Computed values

Calculations on hexagonal FrLaO₂ in P6₃/mmc with hybrid DFT (HSE06) yield a calculated bandgap energy of 4.15 eV.
Calculations on Y6CoI10 in P-1 with r²SCAN+U+rVV10 yield a max. atomic moment of 1.42 μ_B, a volume magnetization μ_0M of 0.00 T and an energy of the lowest non-ferromagnetic order relative to the ferromagnetic state of -2 meV per magnetic atom.
Calculations on ThNiSn in F-43m with DFT (r2SCAN) yield a density of 9.63 g/cm³, an energy relative to the most stable decomposition products of -107 meV atom⁻¹ and an E_coh of 5.35 eV/atom.
Calculations on orthorhombic NaFeO₂·H₂O in P2₁2₁2₁ with r²SCAN+rVV10 yield a net spin moment of 0.00 μB per atom.
With PET-OMat-S (machine-learned potential), we obtain for tetragonal Hf₂ZrTiN₄ in I4/mmm a lowest ω_opt(Γ) (< 0 if imaginary) of 109.9 cm⁻¹.
Calculations on hexagonal Nb₂ZrC in P6₃/mmc (on the lattice of Nb2InC) with DFT-PBEsol yield a calculated bandgap energy of 0.00 eV.
With r²SCAN+rVV10, we obtain for c-Na₃PSe₄ a calculated direct gap E_g^dir of 1.43 eV.
Calculations on AlB2-type ScB2 in P6/mmm with phonons alone in r²SCAN, at 300 K yield an electron λ_mfp (300 K, r2SCAN) of 13.5 nm.
As measured, AlP (F-43m) has a microindentation hardness of 5.5 GPa and a Debye temperature of 687 K (300 K). Calculations on zinc-blende AlP in F-43m with optB88-vdW yield a Poisson's ratio (Hill) of 0.246, an empirical Vickers hardness estimate of 7.619 GPa, a polycrystalline longitudinal sound velocity of 8.049 km/s, an aggregate shear-wave velocity V_S of 4.674 km/s and a Θ_D (elastic) of 561.2 K.
With DFT (r2SCAN), we obtain for rhombohedral Pb₂CrOsO₆ in R3̄ an atomic volume of 12.1 Å^3/atom.
Calculations on NbP in Cmcm with PET-OMat-S (machine-learned potential) yield an atomic volume of 15.5 Å^3/atom.
With r²SCAN+rVV10, we obtain for La3CrSbN3 in P63/m a density of 6.39 g/cm³, an energy relative to the most stable decomposition products of 15 meV atom⁻¹ and an E_coh of 5.62 eV/atom.
Calculations on monoclinic Ca₂MnOsO₆ in P2₁/m with DFT (r2SCAN) yield a net spin moment of 0.00 μB per atom.
Measurements on SrAg5 (P6/mmm) find a density of 8.16 g/cm³ (hexagonal). With DFT (r2SCAN), we obtain for hexagonal SrAg₅ in P6/mmm a density of 8.01 g/cm³, an energy relative to the most stable decomposition products of -34 meV atom⁻¹ and a D(E_F) of 0.38 per eV per atom.
Calculations on tetragonal Sr₃CrO₅ in I4cm with r²SCAN+U yield an atomic volume of 14.8 Å^3/atom.
With r²SCAN+rVV10, we obtain for monoclinic RbAgCuF₅ in C2/c a formation energy per atom of -2.00 eV/atom.
With vdW-DF-cx, we obtain for a 2D slab of rhombohedral BN (4 layers) a cleavage energy E_cl of 0.57 J m-2.
Measurements on AlGa3N4 (alloy, P63mc) find a band gap of 3.95 eV (film, 106 nm, 300 K, spectroscopic ellipsometry). Calculations on the (010) surface of AlGa3N4 in Cm (7.9 Å film) with DFT-PBE yield a calculated minimum direct band gap of 1.983 eV.
Calculations on zinc-blende SnC in F4̄3m with DFT-PBEsol yield a B_0 of 135 GPa.
With DFT (r2SCAN), we obtain for hexagonal Hf₂In₃C in P6₃/mmc a density of 9.83 g/cm³, an energy relative to the most stable decomposition products of 94 meV atom⁻¹, an E_coh of 5.04 eV/atom and a D(E_F) of 0.52 per eV per atom.
With DFT-PBEsol, we obtain for cubic Ca₄SO₃ in Pm3̄m a hole conductivity effective mass (directional harmonic mean) of 0.678 m_e, an arithmetic mean of the Voigt and Reuss shear moduli of 63.04 GPa, an E_VRH of 153.1 GPa, a max. Γ phonon freq. (computed cell) of 451.2 cm⁻¹, a Poisson's ratio (Hill) of 0.214 and a polycrystalline longitudinal sound velocity of 7.501 km/s.
Calculations on hexagonal Mg₃Ti₂B₁₀ in P6/mmm with phonons alone in PBEsol, at 300 K yield an electron mean free path λ (300 K) of 28.9 nm.
With DFT (r2SCAN), we obtain for hexagonal Rh₅Ir₄B in P6̄m2 an atomic volume of 13.3 Å^3/atom.
As measured, IrO2 (P42/mnm) has a resistivity of 49 μΩ cm (rutile, 300 K). Calculations on IrO2 in P42/mnm with DFT-PBEsol yield a bulk resistivity at room temperature of 8.0 micro-ohm cm.